Calculated properties

Crystal, Symmetry, Case, Functional, Remark, Result, experimental value
TlNpH₂Cl₈, "P1̄, triclinic", -, r²SCAN+rVV10, -, hull distance 30 meV per atom; atomisation energy per atom 3.23 eV per atom; calculated density 4.06 g cm⁻³, -
Cu2GeTe3, Imm2, -, PET-OMAD-S (machine-learned potential), -, K0 55 GPa, -
Ba2MgBi2, Cmc21, holes, HSE06 + spin-orbit coupling, -, maximum PF/τ at 300 K 4.6 ×10¹⁰ W/(m K² s); maximum PF/τ at 600 K 13 ×10¹⁰ W/(m K² s); maximum PF/τ at 900 K 19 ×10¹⁰ W/(m K² s), -
Sb₄Te₃, "R3̄m, rhombohedral", -, r²SCAN+rVV10, -, plasmonic FOM (−Re ε/Im ε) at 633 nm 0.23; solar absorptivity of the opaque material 32 %; visible light transmittance of a 10 nm film 9 %; hyperbolic bandwidth 0.00 eV; avg. Im ε_inter for λ from 800 to 2500 nm 44, -
C₁₅H₁₇N₅O, "P1̄, triclinic", -, r²SCAN+rVV10, -, electron effective mass m* 5.70 m0, -
BaNi₂As₂, "C2/m, monoclinic", -, MACE-MPA-0 (machine-learned potential), -, ΔEf -0.66 eV per atom, -
Sc₃SbSe₆, "C2/m, monoclinic", -, r²SCAN+rVV10, -, magnetization M 0.00 Bohr magnetons per atom, -
Li4SBr2, P4122, -, r²SCAN, -, valence-band separation Ev1 − Ev2 0.09 eV, -
KAuCdS₂, "P2/c, monoclinic", "As(S), 1 in 12", GGA-PBEsol, -, calculated largest energy gap near the Fermi level 1.449 eV; calculated ε(lowest unoccupied) − ε(highest occupied) 0.209 eV, -
SrPd5Sb2, Immm, -, r²SCAN, -, Vzz at the Sr nucleus 2.63 ×10²¹ V/m²; η of the EFG at Sr 0.88; magnitude of the Sr quadrupole coupling constant 19.4 MHz; highest zero-field quadrupole resonance frequency of the Sr nuclei 3.02 MHz; Vzz at the Sb nucleus 15.5 ×10²¹ V/m²; η of the EFG at Sb 0.84, -
Ca₂GeB₂O₇, "P4̄2₁m, tetragonal", "(201) surface, O termination above O, O and B, from the bulk band edges", r²SCAN, -, surface electron affinity (EA) 0.99 eV, -
LaIrSb, "Pnma, orthorhombic", -, r²SCAN, -, worst-axis ρ0λ 42.8 ×10⁻¹⁶ Ω m², -
BaBiBS₄, "C2/m, monoclinic", "La(Ba), in the growth that favours it most", r²SCAN with HSE06 band edges, further charges may be stable, E_form at the VBM (q = +2) -2.16 eV; E_form at the VBM (q = +1) -1.45 eV, -
ZrNb₃Mn₈, "Cm, monoclinic", -, r²SCAN, -, stiffness coefficient c46 -3.3 GPa, -
CsO₂ (caesium superoxide), "C2/m, monoclinic", -, r²SCAN, -, calculated minimum vertical gap between the valence and conduction bands 0.75 eV, -
Sr₂Pt₆SnSi, "C2/m, monoclinic", -, r²SCAN, -, bare plasma frequency ωpl 3.47 eV; Fermi-surface rms average of vF 6.12 ×10⁵ m/s; λ × ρ0 26.0 ×10⁻¹⁶ Ω m²; minimum unscreened plasma frequency 2.99 eV; maximum plasma energy ħω_p 3.79 eV; figure of merit ρλ along the optimal transport axis 22.6 ×10⁻¹⁶ Ω m², -
Ca3As2F4, Pmm2, -, HSE, -, calculated band gap 0.00 eV, -
ZnGaAlO₄, "Imma, orthorhombic", -, HSE, -, calculated minimum vertical gap between the valence and conduction bands 5.18 eV, -
KSnSb, "P6₃mc, hexagonal", at 600 K, r²SCAN+rVV10, -, third- to second-order force ratio F3/F2 in percent at classical thermal displacements 29; percent 4-phonon contribution to τ⁻¹ of heat-carrying phonons 27; percentage of lattice thermal conductivity from wave-like tunnelling 9, -
Sr₃PdIn₃Sn₂, "P6̄2m, hexagonal", -, r²SCAN, -, reflectance at a wavelength of 450 nm 50 %; reflectance at a wavelength of 550 nm 55 %; reflectance at a wavelength of 633 nm 61 %; reflectance at a wavelength of 650 nm 62 %, -
W₄Cr₂Al₃C₃, "C2/c, monoclinic", -, r²SCAN, -, DOS at the Fermi level 0.40 per eV per atom, -
Cu4Cd2Ge2SeSTe6, Cm, +3% biaxial strain in the (001) plane, LDA, -, calculated band gap 0.00 eV, -
CeCu₂Si₂, "I4/mmm, tetragonal", -, revPBE, -, volume 16.7 A^3/atom, "volume = 16.59 Å³/atom (198 K, diffraction)"
Mg₂Ir₅SnB₂, "P4/mbm, tetragonal", -, r²SCAN, -, CIELAB lightness L* 75; CIELAB red-green coordinate a* -4; yellowness (b*) 2; CIELAB chroma C* 5, -